[r2SCAN+rVV10] gold selenide (Au2Se) (P4/nmm, no. 129) (remark: without LO-TO splitting): maximum zone-center phonon frequency (no LO-TO splitting) = 225 cm^-1
[hybrid DFT (HSE06)] lanthanum yttrium indium nitride (La5YIn2N2) (I4/mmm, no. 139) (remark: without LO-TO splitting): maximum zone-center phonon frequency (no LO-TO splitting) = 373 cm^-1
[PET-OMAD-S (machine-learned potential)] lutetium scandium indium sulfide (LuScIn4S8) (C2/m, no. 12), (010) biaxial strain, ε = -1% (remark: without LO-TO splitting): maximum zone-center phonon frequency (no LO-TO splitting) = 292 cm^-1
[DFT (r2SCAN)] CsCl-type HfCo (remark: without LO-TO splitting): maximum zone-center phonon frequency (no LO-TO splitting) = 181 cm^-1
[r2SCAN+U] strontium manganese tungsten oxide (Sr2MnWO6) (C2/m, no. 12) (remark: has imaginary modes; without LO-TO splitting): maximum zone-center phonon frequency (no LO-TO splitting) = 822 cm^-1; vs expt.: Sr2MnWO6 (P21/c): highest zone-centre phonon = 830 cm⁻¹ (powder, Raman)
[MACE-MPA-0 (machine-learned potential)] intermetallic Ca2Ga3 (Immm, no. 71) (remark: without LO-TO splitting): maximum zone-center phonon frequency (no LO-TO splitting) = 184 cm^-1
[DFT (PBEsol)] AuIn2SbTe2 (I-4m2) (remark: without LO-TO splitting): maximum zone-center phonon frequency (no LO-TO splitting) = 174 cm^-1
[r2SCANh] scandium tungstate (Pbcn, no. 60) (remark: without LO-TO splitting): maximum zone-center phonon frequency (no LO-TO splitting) = 1049 cm^-1
[PET-OMat-S (machine-learned potential)] C4H12Cl2CoN20 (P4nc), at 4 GPa (remark: without LO-TO splitting): maximum zone-center phonon frequency (no LO-TO splitting) = 3496 cm^-1
[HSEsol] sodium zinc indium telluride (NaZn2InTe4) (I-42m, no. 121) (remark: without LO-TO splitting): maximum zone-center phonon frequency (no LO-TO splitting) = 209 cm^-1
[MACE-MPA-0 (machine-learned potential)] zinc indium antimonide (Zn2InSb2) (I4/mmm, no. 139) (remark: without LO-TO splitting): maximum zone-center phonon frequency (no LO-TO splitting) = 150 cm^-1
[PET-OMat-S (machine-learned potential)] kesterite-type CZTSe, (100) biaxial strain, ε = +1% (remark: without LO-TO splitting): maximum zone-center phonon frequency (no LO-TO splitting) = 208 cm^-1; vs expt.: unstrained Cu2ZnSnSe4 (I-4): highest zone-centre phonon = 236 cm⁻¹ (powder, Raman)
[DFT (r2SCAN)] Cd4Zn3S6Se (R3m, no. 160), (0001) biaxial strain, ε = +0.5% (remark: without LO-TO splitting): maximum zone-center phonon frequency (no LO-TO splitting) = 333 cm^-1
[SG4] InGa3P2Sb2 (Cmm2) (remark: without LO-TO splitting): maximum zone-center phonon frequency (no LO-TO splitting) = 314 cm^-1
[DFT (r2SCAN)] strontium bismuth niobate (Cmc2_1, no. 36) (remark: without LO-TO splitting): maximum zone-center phonon frequency (no LO-TO splitting) = 885 cm^-1
[MACE-MPA-0 (machine-learned potential)] Ba2Sr2InGa3Al4 (I4mm), +3% shear strain between [110] and [001] (remark: without LO-TO splitting): maximum zone-center phonon frequency (no LO-TO splitting) = 225 cm^-1
[DFT (r2SCAN)] Ti6Al3CN2 (C2/m, no. 12) (remark: without LO-TO splitting): maximum zone-center phonon frequency (no LO-TO splitting) = 683 cm^-1
[hybrid DFT (HSE06)] Ca2SeTe (P-6m2) (remark: without LO-TO splitting): maximum zone-center phonon frequency (no LO-TO splitting) = 218 cm^-1
[DFT (PBEsol)] strontium calcium lead telluride (Sr2CaPbTe4) (P2/m, no. 10), uniaxial strain ε = +1% along [001] (remark: without LO-TO splitting): maximum zone-center phonon frequency (no LO-TO splitting) = 175 cm^-1
[PET-OMat-S (machine-learned potential)] In2GaSbN4 (Amm2, no. 38) (remark: without LO-TO splitting): maximum zone-center phonon frequency (no LO-TO splitting) = 600 cm^-1
[DFT (r2SCAN)] SrAg2MgF6 (P21/c) (remark: without LO-TO splitting): maximum zone-center phonon frequency (no LO-TO splitting) = 464 cm^-1
[DFT (r2SCAN)] Y2ScRh3Ni3In3 (Imm2, no. 44) (remark: without LO-TO splitting): maximum zone-center phonon frequency (no LO-TO splitting) = 236 cm^-1
[DFT (r2SCAN)] Ti3GeO8 (C222, no. 21) (remark: without LO-TO splitting): maximum zone-center phonon frequency (no LO-TO splitting) = 827 cm^-1
[PET-OMat-S (machine-learned potential)] strontium copper germanide (Sr2CuGe2) (C2/m, no. 12) (remark: without LO-TO splitting): maximum zone-center phonon frequency (no LO-TO splitting) = 224 cm^-1
[r2SCAN+U] chromium vanadium oxide (CrV3O9) (C2/c, no. 15) (remark: without LO-TO splitting): maximum zone-center phonon frequency (no LO-TO splitting) = 1018 cm^-1
[PET-OMAD-S (machine-learned potential)] scandium hafnium nitride (Sc2HfN3) (P-3m1, no. 164) (remark: without LO-TO splitting): maximum zone-center phonon frequency (no LO-TO splitting) = 571 cm^-1
[DFT (PBEsol)] indium bismuthide (P4/nmm, no. 129), +2.4% biaxial strain in (001), no Poisson relaxation (remark: without LO-TO splitting): maximum zone-center phonon frequency (no LO-TO splitting) = 108 cm^-1
[PET-MAD-S 1.6 (machine-learned potential)] GaAl4As5 (Cm) (remark: without LO-TO splitting): maximum zone-center phonon frequency (no LO-TO splitting) = 371 cm^-1
[r2SCAN+rVV10] CuGa5Te8 (C2) (remark: without LO-TO splitting): maximum zone-center phonon frequency (no LO-TO splitting) = 227 cm^-1
[DFT (r2SCAN)] MgGaTlSe2Te2 (C2) (remark: without LO-TO splitting): maximum zone-center phonon frequency (no LO-TO splitting) = 258 cm^-1
[r2SCAN+U] manganese aluminum oxide (MnAlO3) (P-1, no. 2) (remark: without LO-TO splitting): maximum zone-center phonon frequency (no LO-TO splitting) = 760 cm^-1
[DFT (PBEsol)] FeSbAs (Pmn21) (remark: without LO-TO splitting): maximum zone-center phonon frequency (no LO-TO splitting) = 313 cm^-1